At the DFT-LDA level, intermetallic Nb3TaTiMo2 (R-3m, No. 166) ((2,2) superlattice) shows a density of states within about 0.4 eV of the Fermi level of 1.074 states/eV per atom.
At the r2SCAN+rVV10 with HSE06 band edges level, a missing oxygen atom (v_{O}) in PtOF2 (Pca21, No. 29) (in equilibrium with the host's decomposition products) shows a formation energy with Fermi level at valence band top (charge -1) of 3.96 eV and a formation energy with Fermi level at valence band top (charge -2) of 6.59 eV.
At the r2SCAN+U level, ZnFeP2O7 (P-1, No. 2) shows a net moment of 0.00 μB/atom.
At the DFT (PBEsol) level, intermetallic GdPt (Pnma, No. 62) shows an energy of formation of -1.18 eV/atom. In experiments on it, the formation enthalpy is -218.6 kJ/mol (powder, direct synthesis calorimetry).
At the r2SCAN+U level, Cr2SiO4 (chromous orthosilicate) (Fddd, No. 70) shows an elastic constant (C11) of 307 GPa, an elastic constant (C12) of 56.4 GPa, an elastic constant (C13) of 142 GPa, an elastic constant (C22) of 100 GPa, an elastic constant (C23) of 42.5 GPa and an elastic constant (C33) of 408 GPa.
At the r2SCAN meta-GGA level, Ca5Ge2P (Pbam, No. 55) shows a wavelength (dip in reflectance) of 740 nm and a reflectance (dip in reflectance) of 35 %.
At the HSE06 + SOC level, LaInSe2 (lanthanum indium selenide) (Amm2, No. 38) shows a undoped Seebeck coefficient (300 K) of 59 μV/K, a undoped Seebeck coefficient (600 K) of 41 μV/K and a undoped Seebeck coefficient (900 K) of 41 μV/K.
At the r2SCAN+U level, Cs2TiF5 (cesium titanium fluoride) (Pmmm, No. 47) shows a net moment of 0.00 μB/atom.